DFT results

Task: estimate the r²SCAN result for Ta₂MnNi₉ in P4/mmm.
Answer: nearest neighbours (Ta–Ni) 2.50 Å, nearest neighbours (Ni–Ni) 2.54 Å and nearest neighbours (Mn–Ni) 2.55 Å

Q: What does r²SCAN give for Ga in C2/m?
A: The width of hyperbolic range is 0.00 eV and the mean interband ε2 from 800 to 2500 nm is 47.

Q: What does r²SCAN give for Nb₅Mo₄Mn in P4/mmm?
A: The mean Bader charge (Nb) is 0.56 e, the mean Bader charge (Mo) is -0.59 e and the mean Bader charge (Mn) is -0.44 e.

Task: estimate the rVV10 result for C₂₆H₂₆S₂ in P-1.
Answer: volume 9.1 Å³/atom
As measured, it has a volume of 9.44 Å³/atom (120 K, diffraction).